DFT results

We ran r²SCAN+rVV10 on ScNi in Pm-3m (under 12 GPa) and found that its N(E) within ~0.2 eV of E_F is 0.571 states/eV per atom and its Fermi-surface average of v_F is 6.811 10⁵ m/s.
When LiMn6Ge4Bi2 in P6/mmm is calculated with r2SCAN, the density is 7.26 g/cm³, the cohesive energy E_c is 3.14 eV per atom and the DOS(E_F) is 0.54 per eV per atom.
We ran r2SCAN on TiNbCr4 in F-43m and found that its mean atomic volume is 13.5 Å3/atom.
When hydrophilite (CaCl2) is calculated with HSE06, the calculated band gap E_g is 6.89 eV. Measurements on it find a band gap of 10.5 eV (single crystal, XPS and quantum yield).
We ran r2SCAN on Zr3NiO in Cmcm and found that its net spin moment is 0.00 μB/atom.
When Lu3MgN in Pm-3m is calculated with r2SCAN, the density is 8.86 g/cm³, the energy relative to competing phases is 33 meV/atom, the cohesive energy E_c is 4.71 eV per atom and the DOS(E_F) is 0.70 per eV per atom.
We ran r²SCAN+SOC on TiTa2NbGe4 in I-4m2 and found that its N(E) within ~0.2 eV of E_F is 0.617 states/eV per atom.
We ran r2SCAN on KPd6B2 in P-31m and found that its net spin moment is 0.00 μB/atom.
When zinc-blende AlP in F-43m (+1% biaxial strain in the (001) plane) is calculated with WC, the calculated band gap E_g is 1.34 eV. As measured, unstrained AlP (F-43m) has a band gap of 2.45 eV (300 K, indirect absorption edge).
We ran r2SCAN on ScRuPdAl in F-43m and found that its density is 7.67 g/cm³, its energy relative to competing phases is -31 meV/atom, its cohesive energy E_c is 5.36 eV per atom and its DOS(E_F) is 0.18 per eV per atom.
When rock salt VC is calculated with r2SCAN, the density is 5.87 g/cm³, the energy relative to competing phases is 72 meV/atom, the cohesive energy E_c is 6.68 eV per atom and the DOS(E_F) is 0.54 per eV per atom. Measurements on VC (Fm-3m) find a density of 5.77 g/cm³ (face-centred cubic) and a cohesive energy of 7.315 eV per atom (NaCl type).
We ran SevenNet-l3i5 (machine-learned potential) on AlB2-type NbB2 (under 6 GPa) and found that its mean atomic volume is 9.2 Å3/atom.